Computed values

1. K4Fe3GaO8 (potassium iron gallium oxide) in P-4, #81: r2SCAN+U calculated density 3.47 g cm⁻³, energy relative to competing phases 15 meV per atom
2. K2Ni(H2P2O7)2·2H2O(001) in P-1, #2, outermost layer O, subsurface H, O and HO, from the bulk band edges: hybrid DFT (HSE06) valence band maximum below the vacuum level 8.20 eV
3. La2PtSe (lanthanum platinum selenide) in P63/mmc, #194: r2SCAN+rVV10 Se 4p electron count per atom (filled states) 4.6, occupied Se 4p band centre relative to EF -3.53 eV
4. Am in P63/mmc: DFT (r2SCAN) reflectance at 450 nm 55 %, reflectance at 550 nm 55 %, reflectance at 633 nm 54 %, reflectance at 650 nm 53 %
5. BaNiSe2O6 in C2/c, #15, evaluated at temperature T = 300 K: r2SCAN+U phonon frequency below which 50% of the heat is carried for a grain size of 100 nm 51 cm-1, phonon frequency below which 90% of the heat is carried for a grain size of 100 nm 216 cm-1
6. orthorhombic Si2CN4(100) with an orthorhombic Ba2ZnBi2(010) overlayer: r2SCAN+rVV10 work of separation per unit area 0.69 J/m^2, shortest nearest-neighbour distance across the interface 2.70 angstrom, interfacial dipole -1.25 eV
7. K2PtSe2 (potassium platinum selenide) in Immm, #71: r2SCAN+rVV10 elastic stiffness constant C11 116 GPa, elastic stiffness constant C12 27.5 GPa, elastic stiffness constant C13 15.5 GPa, elastic stiffness constant C22 54.9 GPa, elastic stiffness constant C23 16.7 GPa, elastic stiffness constant C33 56.1 GPa
8. MgNb2S4 in Pnnm: DFT (r2SCAN) highest LO frequency of the IR-active modes 437 cm-1
9. Au5Sn4Sb in R-3m: DFT (r2SCAN) (remark: metallic, and in good metals electrons carry most of the heat) B/G ratio 5.87, P-wave velocity VP 3.00 km s⁻¹, shear wave velocity 1.12 km s⁻¹, mean sound velocity vm 1.27 km s⁻¹, Debye temperature (ΘD) 133 K, minimum lattice thermal conductivity 0.36 W/m·K
10. MgS0.375Se0.3125Te0.3125/MgSe1−xTex (x = 0.0625) heterojunction, pseudomorphic on MgSe0.9375Te0.0625(001): HSE06 + spin-orbit coupling conduction band offset Ec(MgSe0.9375Te0.0625) − Ec(MgS0.375Se0.3125Te0.3125) -0.137 eV, valence band offset Ev(MgS0.375Se0.3125Te0.3125) − Ev(MgSe0.9375Te0.0625) 0.326 eV, calculated energy gap of MgS0.375Se0.3125Te0.3125 3.025 eV, calculated energy gap of MgSe0.9375Te0.0625 3.214 eV
11. TiNbO4 in C2/m: PBEsol+DMFT largest long-lived d-shell local moment in the paramagnetic state 0.282 μB, largest equal-time local magnetic moment of any d shell 1.445 μB, quasiparticle mass enhancement 1.396
12. Y2S3 (diyttrium trisulfide) in P21/m, #11: DFT (r2SCAN) Y 4d electron count per atom (filled states) 1.7, S 3p electron count per atom (filled states) 4.8, occupied S 3p band center relative to the valence band maximum -2.17 eV
13. Y-Ir-Pt-In compound Y3Ir2PtIn3 in P-62m, #189: DFT (r2SCAN) wavelength at the reflectance minimum 590 nm, reflectance at the dip minimum 40 %
14. La5ZnSi3 in P-62m: DFT (r2SCAN) elastic stiffness constant C11 90.1 GPa, elastic stiffness constant C12 60.1 GPa, elastic stiffness constant C13 33.6 GPa, elastic stiffness constant C33 70.9 GPa, elastic stiffness constant C44 21.7 GPa
15. Cr-Ni-Ag compound CrNi2Ag in P4/mmm, #123, at p = 2.5 GPa: DFT (r2SCAN) min. optical phonon freq. at Γ (imag. as negative) 104.1 cm-1
16. Sr3Y(BO3)3 (BOYS) in R-3, #148, (31-42)-oriented surface, outermost layer O, subsurface O, O and BO, from the bulk band edges: DFT (r2SCAN) surface electron affinity χ 0.38 eV
17. CaAu2F8 (calcium gold fluoride) in P4/mcc, #124: DFT (r2SCAN) shear modulus 17.8 GPa, tensile modulus 41.8 GPa, Poisson's coefficient ν 0.18, calculated density 5.49 g cm⁻³, hydrostatic bulk modulus 19.9 GPa, universal anisotropy index (5G_V/GR + KV/KR − 6) 0.50
18. Rh3Bi2As in Cmc21: DFT (r2SCAN) optical absorption per unit volume of a small spherical particle in water between 400 and 700 nm 12 μm²/μm³, optical absorption per unit volume of a small spherical particle in water between 700 and 1350 nm 4.0 μm²/μm³
19. Sc-Ag-Zn compound Sc3AgZn8 in P3m1, #156: DFT (r2SCAN) mean Bader effective charge QB of Sc 1.47 e, mean Bader effective charge QB of Ag -0.44 e, mean Bader effective charge QB of Zn -0.50 e
20. Ti-Nb-Rh-Tl compound TiNbRh6Tl4 in Cmmm, #65: vdW-DF3-opt2 N(E) within ~0.4 eV of EF 0.690 states/eV per atom
21. tetragonal magnesium germanium phosphide (101) with a tetragonal copper aluminum diselenide (101) overlayer, lattice match 2: hybrid DFT (HSE06) (remark: this method missed its lab check) conduction band offset Ec(CuAlSe2) − Ec(MgGeP2) 0.26 eV
22. ScNi2P2 (scandium nickel phosphide) in I4/mmm, #139: DFT (r2SCAN) magnitude of CQ(Ni) 4.28 MHz, highest NQR transition frequency for Ni 2.14 MHz, principal EFG component Vzz at the P site 4.93 ×10²¹ V/m², phosphorus electric field gradient (EFG) asymmetry parameter 0.00
23. C2H5KN3O4PS in P-1: r2SCAN+rVV10 mean Bader effective charge QB of S -1.11 e
24. InSnSb (indium tin antimonide) in F-43m, #216: PET-OMat-S (machine-learned potential) min. optical phonon freq. at Γ (imag. as negative) 76.47 cm-1
25. rutile plumbic oxide, -2.4% equibiaxial strain in (100): PET-OMAD-S (machine-learned potential) (remark: without LO-TO splitting) highest-frequency Γ mode without LO–TO splitting 609 cm-1; vs measured: unstrained PbO2 (P42/mnm): highest zone-centre phonon = 653 cm⁻¹ (Raman)
26. UGe2 (uranium digermanide) in Cmmm, #65, +4.5% equibiaxial strain in (100): hybrid DFT (HSE06) magnetic moment per atom 0.64 μB per atom; vs measured: unstrained UGe2 (orthorhombic, Cmmm): saturation moment per atom = 0.493 μB (ordered moment)
27. MgMnSc4S8 (magnesium manganese scandium sulfide) in R3m, #160: DFT (r2SCAN) Néel temperature 17 K, molecular-field ordering temperature 26 K, Curie–Weiss θ -35 K, bandwidth of spin-wave excitations 3.2 meV, maximum magnon propagation speed 2.9 km s⁻¹, slowest spin-wave velocity vsw 1.1 km s⁻¹
28. Ti5InGaC3 (titanium indium gallium carbide) in R3m, #160: DFT (PBEsol) formation enthalpy -0.83 eV per atom
29. Ti-V-Ni compound Ti6VNi5 in P2/m, #10: DFT (r2SCAN) electronic DOS at the Fermi energy 0.81 per eV per atom
30. Zn4CdS3Te2 in Imm2, #44: TASK hole eff. mass (directional harmonic avg.) 0.559 m₀
31. BiBrCl4 in C2/c: r2SCAN shifted to the HSE06 gap + spin-orbit coupling long-wavelength refractive index 2.09, high-frequency dielectric constant ε∞ 4.36, refractive index at 589 nm 2.20, static electronic birefringence 0.475, birefringence Δn at 589 nm 0.561, Abbe no. 12
32. ZrCoRu2B in P4/mmm: DFT (r2SCAN) reflectance at 450 nm 55 %, reflectance at 550 nm 50 %, reflectance at 633 nm 49 %, reflectance at 650 nm 49 %